formula & symmetry & case & experiment & method & remark & result \\
\hline
rhombohedral Y$_{2}$TeS & No. 160 & - & - & r2SCAN+rVV10 & - & E_above_hull 15 meV/atom; cohesive energy 5.53 eV atom⁻¹; Fermi-level density of states 0.09 per eV per atom; bare linear specific-heat coefficient γ$_{b}$ 0.84 mJ/(mol K²); ρ 5.67 g/cm³; heat of formation with spin-orbit effects included -1.962 eV atom⁻¹ \\
NbAl & Cmmm & - & - & DFT-r2SCAN & - & E_above_hull 49 meV/atom; cohesive energy 5.36 eV atom⁻¹; Fermi-level density of states 0.41 per eV per atom; bare linear specific-heat coefficient γ$_{b}$ 1.90 mJ/(mol K²); ρ 5.97 g/cm³ \\
tetragonal La$_{2}$YPt$_{3}$Ge$_{4}$ (lanthanum yttrium platinum germanide) & No. 115 & - & - & DFT-r2SCAN & - & E_above_hull 110 meV/atom; cohesive energy 5.48 eV atom⁻¹; Fermi-level density of states 0.36 per eV per atom; bare linear specific-heat coefficient γ$_{b}$ 8.4 mJ/(mol K²); ρ 9.75 g/cm³; heat of formation with spin-orbit effects included -1.016 eV atom⁻¹ \\
hexagonal intermetallic Co$_{2}$Pd (10-10) & No. 189 & film 7.8 angstroms in thickness & - & PBEsol+DMFT & - & linear specific heat coefficient γ 94.02 mJ/(mol K²) \\
Y2Cr2CSi2 & C2/m & - & - & PBEsol+DMFT & - & linear specific heat coefficient γ 8.834 mJ/(mol K²) \\
rhombohedral Mo$_{2}$Si$_{3}$C$_{5}$ & No. 160 & (0001) plane strained biaxially by +2%, remaining dimensions unchanged & - & PBEsol+DMFT & - & linear specific heat coefficient γ 11.00 mJ/(mol K²) \\
orthorhombic intermetallic Mg$_{5}$Zn$_{6}$ & No. 65 & - & - & DFT-r2SCAN & - & E_above_hull 39 meV/atom; cohesive energy 1.68 eV atom⁻¹; Fermi-level density of states 0.25 per eV per atom; bare linear specific-heat coefficient γ$_{b}$ 6.5 mJ/(mol K²); ρ 4.45 g/cm³ \\
MgAg2Zn10 & Fmmm & - & - & DFT-r2SCAN & - & E_above_hull 71 meV/atom; cohesive energy 1.70 eV atom⁻¹; Fermi-level density of states 0.25 per eV per atom; bare linear specific-heat coefficient γ$_{b}$ 7.8 mJ/(mol K²); ρ 7.23 g/cm³ \\
hexagonal Y$_{3}$GaN$_{2}$ (yttrium gallium nitride) & No. 194 & - & - & DFT-r2SCAN & - & E_above_hull 117 meV/atom; cohesive energy 5.57 eV atom⁻¹; Fermi-level density of states 0.33 per eV per atom; bare linear specific-heat coefficient γ$_{b}$ 4.62 mJ/(mol K²); ρ 5.59 g/cm³ \\
tetragonal Nb$_{2}$Co$_{2}$AlSb (niobium cobalt aluminum antimonide) & No. 122 & - & - & DFT-r2SCAN & - & constant-volume heat capacity at 50 K 21.0 J/(mol K); constant-volume heat capacity at 100 K 71.4 J/(mol K); constant-volume heat capacity at 200 K 120.0 J/(mol K); constant-volume heat capacity at 298 K 135.0 J/(mol K); constant-volume heat capacity at 600 K 145.8 J/(mol K); constant-volume heat capacity at 1000 K 148.2 J/(mol K) \\
trigonal Rb$_{3}$CuCd$_{2}$Cl$_{9}$ (rubidium copper cadmium chloride) & No. 164 & - & - & r2SCAN+rVV10 & - & E_above_hull 39 meV/atom; cohesive energy 3.07 eV atom⁻¹; Fermi-level density of states 0.15 per eV per atom; bare linear specific-heat coefficient γ$_{b}$ 5.2 mJ/(mol K²); ρ 3.70 g/cm³ \\
orthorhombic intermetallic Pd$_{3}$Au$_{2}$Bi & No. 65 & - & - & DFT-r2SCAN & - & E_above_hull 34 meV/atom; cohesive energy 3.72 eV atom⁻¹; Fermi-level density of states 0.40 per eV per atom; bare linear specific-heat coefficient γ$_{b}$ 5.70 mJ/(mol K²); ρ 14.58 g/cm³; heat of formation with spin-orbit effects included -0.116 eV atom⁻¹ \\
HfZrCoIr & F-43m & - & - & DFT-r2SCAN & - & E_above_hull 7 meV/atom; cohesive energy 6.67 eV atom⁻¹; Fermi-level density of states 0.47 per eV per atom; bare linear specific-heat coefficient γ$_{b}$ 4.44 mJ/(mol K²); ρ 12.66 g/cm³; heat of formation with spin-orbit effects included -0.701 eV atom⁻¹ \\
cubic intermetallic MoNi$_{7}$ & No. 225 & - & - & PBEsol+DMFT & - & linear specific heat coefficient γ 28.672 mJ/(mol K²) \\
güggenite (MgCu$_{2}$O$_{3}$) & - & - & - & DFT-r2SCAN & - & constant-volume heat capacity at 50 K 14.4 J/(mol K); constant-volume heat capacity at 100 K 45.6 J/(mol K); constant-volume heat capacity at 200 K 94.8 J/(mol K); constant-volume heat capacity at 298 K 118.8 J/(mol K); constant-volume heat capacity at 600 K 140.4 J/(mol K); constant-volume heat capacity at 1000 K 146.4 J/(mol K) \\
monazite-type CaSeO4 & P21/c & - & - & DFT-r2SCAN & - & constant-volume heat capacity at 50 K 21.6 J/(mol K); constant-volume heat capacity at 100 K 54.0 J/(mol K); constant-volume heat capacity at 200 K 90.6 J/(mol K); constant-volume heat capacity at 298 K 110.4 J/(mol K); constant-volume heat capacity at 600 K 135.6 J/(mol K); constant-volume heat capacity at 1000 K 144.0 J/(mol K) \\
HfTi2B6 & P6/mmm & element: Hf & - & r2SCAN+rVV10, harmonic, at constant volume & - & r²SCAN-calculated harmonic lattice heat capacity C$_{v}$ at 298 K 134.1 J/(mol K) \\
trigonal Ru$_{9}$Be$_{3}$O$_{4}$ (ruthenium beryllium oxide) & No. 156 & - & - & r2SCAN, harmonic & - & ratio of the frequencies just above and just below the lowest phonon gap in r2SCAN (1 for a gapless spectrum) 1; zero-point energy E$_{ZP}$ from r2SCAN phonons 68.8 meV/atom; r2SCAN phonon entropy S$_{ph}$(298 K) 306 J/(mol K) \\
rhombohedral intermetallic Ru$_{2}$RhNi$_{2}$Ga$_{5}$ & No. 166 & under uniaxial strain of +1% in the [0001] direction, other dimensions fixed & - & PBEsol+DMFT & - & linear specific heat coefficient γ 10.25 mJ/(mol K²) \\
monoclinic Ag$_{2}$NiPdO$_{4}$ (silver nickel palladium oxide) & No. 10 & - & - & r2SCAN+U & - & constant-volume heat capacity at 50 K 33.6 J/(mol K); constant-volume heat capacity at 100 K 72.0 J/(mol K); constant-volume heat capacity at 200 K 126.4 J/(mol K); constant-volume heat capacity at 298 K 156.8 J/(mol K); constant-volume heat capacity at 600 K 187.2 J/(mol K); constant-volume heat capacity at 1000 K 194.4 J/(mol K) \\
tetragonal intermetallic Ta$_{3}$Ni$_{4}$ & No. 139 & +1% uniaxial deformation along [100] & - & PBEsol+DMFT & - & linear specific heat coefficient γ 9.520 mJ/(mol K²) \\
hexagonal molybdenum phosphide & - & - & Sommerfeld coefficient 2.38 mJ/(mol K²) (from the heat capacity, on a single crystal) & DFT-r2SCAN & - & electron-phonon coupling parameter λ$_{ep}$ 0.28; percentage of the electron-phonon coupling constant λ from the three lowest branches 68 %; critical temperature for superconductivity 0.00 K; anisotropic superconducting transition temperature 0.00 K; renormalized Sommerfeld coefficient γ$_{0}$(1 + λ$_{ep}$) 2.2 mJ/(K² mol of formula units); total DOS at the Fermi level (both spins) 0.37 per eV per atom \\
orthorhombic intermetallic TaNbWMo & No. 65 & - & - & PBEsol+DMFT & - & linear specific heat coefficient γ 6.092 mJ/(mol K²) \\
orthorhombic intermetallic VW$_{3}$ & No. 71 & - & - & PBEsol+DMFT & - & linear specific heat coefficient γ 4.108 mJ/(mol K²) \\
2H delafossite AlAuO$_{2}$ & - & - & - & DFT-r2SCAN & - & lowest optical-branch frequency at the BZ center (negative for an imaginary mode) 58.98 1/cm; mean linear expansion coefficient α at room temperature 6.684 ppm/K; linear thermal expansion coefficient perpendicular to the c axis at room temperature 7.728 ppm/K; linear thermal expansion coefficient parallel to the c axis at room temperature 4.596 ppm/K; macroscopic Grüneisen parameter at room temperature 1.415; heat capacity at constant pressure (300 K) 73.96 J/(mol K) \\
trigonal Na$_{14}$Cd$_{2}$O$_{9}$ (sodium cadmium oxide) & No. 147 & - & - & DFT-r2SCAN & - & constant-volume heat capacity at 50 K 95 J/(mol K); constant-volume heat capacity at 100 K 280 J/(mol K); constant-volume heat capacity at 200 K 480 J/(mol K); constant-volume heat capacity at 298 K 550 J/(mol K); constant-volume heat capacity at 600 K 602 J/(mol K); constant-volume heat capacity at 1000 K 615 J/(mol K) \\
tetragonal La$_{5}$PdTe$_{4}$ (lanthanum palladium telluride) & No. 139 & - & - & r2SCAN+rVV10 & - & E_above_hull 56 meV/atom; cohesive energy 5.14 eV atom⁻¹; Fermi-level density of states 0.72 per eV per atom; bare linear specific-heat coefficient γ$_{b}$ 17.0 mJ/(mol K²); ρ 6.67 g/cm³; heat of formation with spin-orbit effects included -1.577 eV atom⁻¹ \\
CaFe2Ge3 & Cmcm & - & - & DFT-r2SCAN & - & E_above_hull 167 meV/atom; cohesive energy 3.99 eV atom⁻¹; Fermi-level density of states 0.17 per eV per atom; bare linear specific-heat coefficient γ$_{b}$ 2.40 mJ/(mol K²); ρ 6.09 g/cm³ \\
rhombohedral Mg$_{2}$MnCr$_{3}$S$_{8}$ (magnesium manganese chromium sulfide) & No. 166 & - & - & DFT-r2SCAN & - & E_above_hull 26 meV/atom; cohesive energy 4.11 eV atom⁻¹; Fermi-level density of states 0.20 per eV per atom; bare linear specific-heat coefficient γ$_{b}$ 6.7 mJ/(mol K²); ρ 3.22 g/cm³ \\
cubic intermetallic Ta$_{6}$FeIr & No. 200 & - & - & PBEsol+DMFT & - & linear specific heat coefficient γ 13.000 mJ/(mol K²) \\
tetragonal intermetallic Zr$_{3}$Fe & No. 123 & - & - & PBEsol+DMFT & - & linear specific heat coefficient γ 14.320 mJ/(mol K²) \\
tetragonal SmIr$_{2}$Ge$_{2}$ (samarium iridium germanide) & No. 129 & - & - & DFT-r2SCAN & 4f levels left out & E_above_hull 0.0 meV/atom; Fermi-level density of states 0.47 per eV per atom; bare linear specific-heat coefficient γ$_{b}$ 5.55 mJ/(mol K²); ρ 12.53 g/cm³; heat of formation with spin-orbit effects included -0.856 eV atom⁻¹ \\